{"compound": "Cl₆MgTi", "space_group": "R3̄, No. 148", "method": "r2SCAN+rVV10", "V/N [Å³/atom]": 22.0}
{"compound": "BN", "space_group": "Fmm2, No. 42", "system": "under 2 GPa", "method": "GFN1-xTB (tight binding)", "V/N [Å³/atom]": 8.4, "experiment": "BN (F-43m) at ambient pressure: volume = 5.91 Å³/atom (diffraction)"}